FeRh$_2$O$_4$(OH) [No. 44]; r2SCAN+rVV10; net moment 0.00 μB per atom
cobalt technetium chloride (CoTcCl$_6$) [No. 146]; r2SCAN+U+rVV10; energy of formation -1.01 eV per atom
ordered Ga$_{0.5}$Al$_{0.5}$Sb [No. 160], (11$\bar{2}$0) face, 6.5 Å thick layer; PBEsol; mean distance to the nearest neighbour 2.655 Å; distance between the film's outermost nuclei 4.891 Å; shortest distance between two atoms 2.637 Å
Rh-Pt-Ir compound RhPtIr$_2$ [No. 123]; PET-OMat-S (machine-learned potential); lowest optical phonon at the zone centre (negative if imaginary) 101.3 cm⁻¹
ordered In$_{0.5}$Al$_{0.5}$P [No. 156], (0001) in-plane biaxial strain of +1.6%, no out-of-plane cell relaxation; HSE06@PBE; calculated smallest direct gap 2.267 eV [experiment: In0.5Al0.5P (zincblende random alloy, F-43m): smallest direct gap 2.6 eV (film, low-temperature optical absorption)]
Pd-Ag-Cd compound PdAg$_2$Cd [No. 139]; PBEsol; net moment 0.00 μB per atom
chromium thorium vanadium sulfide (CrTh$_2$VS$_6$) [No. 14]; r²SCAN; spin polarisation of a current along its best direction 0.0 %; largest altermagnetic splitting 0.00 eV; mean altermagnetic splitting 0.000 eV; lead of the best altermagnetic order over the best other -2.2 meV per magnetic atom
zinc oxide, external pressure of 4 GPa; PBE; mean electron mass 0.14 electron masses [experiment: ZnO (hexagonal (C6v), P63mc) at ambient pressure: electron mass 0.28 m_e (single crystal)]
Y3Sc3RuTe2 [P-62m]; r²SCAN; spin polarisation of the current, negative for the minority spin -15 %; lowest plasma frequency of any direction 1.71 eV; highest plasma frequency of any direction 2.20 eV; resistivity times mean free path 31.0 10⁻¹⁶ Ω m²; resistivity times mean free path, along the best axis 22.2 10⁻¹⁶ Ω m²; resistivity times mean free path, along the worst axis 38.6 10⁻¹⁶ Ω m²
Al2PAs [R3m]; PBE0@PBE; calculated band gap 2.66 eV
1T-TiTe2 [P-3m1]; PBEsol with the coupling to phonons; Sommerfeld coefficient γ 4.99 mJ/(mol K²)
cadmium metavanadate [No. 225]; PBE (remark: doubtful: the gap is so narrow that the bands may be crossed or inverted); calculated smallest direct gap 0.107 eV